Computed values

YV2Fe10 in #71 by r2SCAN + SOC -> orbital moment of V for c-axis magnetisation -0.033 Bohr magnetons, orbital contribution to the V magnetic moment with spins oriented along the a axis -0.029 Bohr magnetons
Pa2Se4Br in Ima2 by r2SCAN+rVV10 -> ωp 0.31 eV, Fermi-surface rms average of vF 0.75 ×10⁵ m/s, ρλ 427 ×10⁻¹⁶ Ω m², minimum plasma energy ħω_p 0.20 eV, plasma frequency along the direction where it is highest 0.42 eV, ρ × λ (best axis) 296 ×10⁻¹⁶ Ω m²
MgMnCm2O6 in #14 by r2SCAN+U -> calculated band gap 2.33 eV
Cs2Al2O(AsO4)2 in P-1, electrons by r2SCAN + SOC -> Seebeck coefficient S at T = 600 K and doping concentration 1e+18 cm⁻³ -491 uV/K, Seebeck coefficient S at T = 600 K and doping concentration 1e+19 cm⁻³ -295 uV/K, Seebeck coefficient S at T = 600 K and doping concentration 1e+20 cm⁻³ -122 uV/K
CdTe0.75Se0.25/InSb heterojunction on a (110) InSb substrate by HSE06 + SOC -> Ev(first layer) - Ev(second layer) -0.779 eV, calculated Eg(first layer) 1.034 eV, calculated Eg(second layer) 0.077 eV
CrNi7 in #225, Co(Ni) defect (next to 12 Ni), 1 out of 28 by GGA-PBEsol -> ΔE_sub -0.13 eV
HfZrO4 in Pc, La on Zr's site next to W on Hf's site, an ordered alloy by PBE0 (remark: some electrons of La_Zr–W_Hf(-4) may be the host's own; some electrons of W_Hf(-3) may be the host's own) -> binding energy for (La(Zr)-W(Hf))^{4-} formed from La(Zr)^{-} + W(Hf)^{3-} (positive if bound) -0.06 eV
V6RhSn in #200 by r²SCAN -> avg. Bader charge (V) 0.53 e, avg. Bader charge (Rh) -1.93 e, avg. Bader charge (Sn) -1.26 e
Sr2B2O5 in #2 by r²SCAN -> formation energy per atom -3.02 eV per atom
monoclinic As2Te3, holes by r2SCAN + SOC (remark: The undoped crystal's own electrons and holes change the coefficient by 10 μV/K or more up to 10¹⁹ per cm³ at 600 K and up to 10²⁰ at 900 K, and the second set's often at heavier doping and lower temperature too. Those values, of which some even have their sign reversed, hang on the gap, and on giving electrons and holes the same relaxation time. r2SCAN usually makes a gap too narrow. HSE06 gives these bands a gap of 0.58 eV) -> Seebeck coefficient S at T = 600 K and doping concentration 1e+18 cm⁻³ 110 uV/K, Seebeck coefficient S at T = 600 K and doping concentration 1e+19 cm⁻³ 376 uV/K, Seebeck coefficient S at T = 600 K and doping concentration 1e+20 cm⁻³ 218 uV/K, Seebeck coefficient S at T = 600 K and doping concentration 1e+21 cm⁻³ 89 uV/K
Sr6Ti3MoO14 in #25 by r2SCAN+U (remark: metallic, and in good metals electrons carry most of the heat) -> K/G 1.73, longitudinal sound velocity vL 7.25 km/s, shear sound velocity 4.15 km/s, mean sound velocity vm 4.61 km/s, Debye temperature TD 581 K, theoretical minimum κL 1.6 W/(m·K)
Fm-3m Au(111) on I41/amd TiO2(101) by r2SCAN+rVV10 -> shortest film–substrate distance 2.44 Å, dipole-induced potential shift at the interface 0.103 eV
polar orthorhombic ZrO2, +3% isotropic strain within the (010) plane by rigid-ion Morse (force field) -> atomic volume 11.9 Å3/atom [measured: unstrained ZrO2 (Pca21): volume = 11.28 Å³/atom (diffraction)]
Mg3SnSe4 in #121 by r2SCAN + SOC -> bandgap (r2SCAN, SOC included) 1.23 eV
K2ZnSnTe4 in #121 by r2SCAN+rVV10 -> atomic volume 32.6 Å3/atom
MgSc2Pd3 in #123, ε_[110] = +1.2%, uniaxial by r²SCAN -> strain averaged over the two transverse directions -0.375 %
KAcTeSe in #160 by r2SCAN+rVV10 -> avg. Bader vol. (K) 22.6 Å³, avg. Bader vol. (Ac) 27.0 Å³, avg. Bader vol. (Te) 54.0 Å³, avg. Bader vol. (Se) 45.3 Å³
Nb2CSe2 in #164 by r2SCAN+rVV10 -> formation energy per atom -0.92 eV per atom
VSn2S5Se in #156 by rVV10 -> N(E) within ~0.2 eV of EF 0.296 states/eV per atom, spin polarisation of the electronic states near the Fermi level 88.97 %, largest atomic spin magnetic moment 1.192 Bohr magnetons
Ni6In in R-3 by PET-OMat-S (machine-learned potential) -> formation energy per atom 0.12 eV per atom
IrTlPbH6 in #156 by r²SCAN -> avg. Bader charge (Ir) 0.09 e, avg. Bader charge (Tl) 0.63 e, avg. Bader charge (Pb) 1.04 e, avg. Bader charge (H) -0.29 e
wurtzite CdS, [1-100] axis strained by +1.5%, remaining dimensions unchanged by SCAN0 -> calculated minimum direct band gap 2.962 eV [measured: unstrained CdS (P63mc): band gap = 2.42 eV (bulk)]
YCd2NbO6 in #146 by DD-r2SCANH -> calculated minimum direct band gap 4.918 eV
C13H3BBr6F2N2S in #2 by r2SCAN+rVV10 -> 2p orbital population per N atom (occupied states) 3.5, occupied N 2p band center relative to the valence band maximum -6.19 eV, 3p orbital population per S atom (occupied states) 3.7, occupied S 3p band center relative to the valence band maximum -4.16 eV, 4p orbital population per Br atom (occupied states) 4.9, occupied Br 4p band center relative to the valence band maximum -3.08 eV
BaAg2SnSe2S2 in #5 by r2SCAN+rVV10 -> C11 73.1 GPa, C12 24.4 GPa, C13 33.6 GPa, C22 49.5 GPa, C23 26.8 GPa, C33 73.6 GPa
Cd(NH3)2S in #15 by r2SCAN+rVV10 -> 4d orbital population per Cd atom (occupied states) 10, occupied Cd 4d band center relative to the valence band maximum -7.53 eV, 2p orbital population per N atom (occupied states) 4.4, occupied N 2p band center relative to the valence band maximum -6.45 eV, 1s orbital population per H atom (occupied states) 0.5, occupied H 1s band center relative to the valence band maximum -7.90 eV
TiCo3P2 in C2/m by r²SCAN -> magnetization M 0.00 μB per atom
BaSr3S4 in P4/mmm by HSE -> wavenumber of the lowest-lying optical phonon at the Brillouin zone centre (negative if imaginary) 54.85 cm^-1
ScCu6In6 in #71 by r²SCAN -> average interband ε₂ between 800 and 2500 nm 42
CdSe (10-10) [P63mc] on Na3P (0001) [P63/mmc] by r2SCAN+rVV10 with HSE06 band edges -> Ev(film) - Ev(substrate) -0.84 eV, Ec(film) - Ec(substrate) -0.54 eV
tetragonal YNbO4 in #88, Cl(O) defect by r2SCAN with HSE06 band edges -> PL FWHM (300 K, hole capture, initial charge 0) 0.63 eV
Na2ZrO3 in #15, at the lattice parameters of Na2TiO3 by r2SCAN+D3(BJ) -> wavenumber of the lowest-lying optical phonon at the Brillouin zone centre (negative if imaginary) 134.8 cm^-1, average high-frequency dielectric constant 2.991, static refractive index n(0) averaged over directions 1.729 [measured: unstrained Na2ZrO3 (C2/c): refractive index = 1.8 (at 589 nm, greatest principal value)]